| Compound | Space group | Functional | est. first 4f-to-5d transition energy of Ce(III) in absorption [eV] |
|---|---|---|---|
| Ca3MgHfSi3O12 | Ia-3 | PBEsol ΔSCF, scaled to measurement | 2.68 |
| cubic Y2CaO4 | #227 | r²SCAN+U ΔSCF, scaled to measurement | 2.73 |
| Cs2NaGdH6 | Fm-3m | PBEsol ΔSCF, scaled to measurement | 2.40 |
| alpha'-Sr2SiO4 | #62 | r²SCAN+U ΔSCF, scaled to measurement | 3.96 |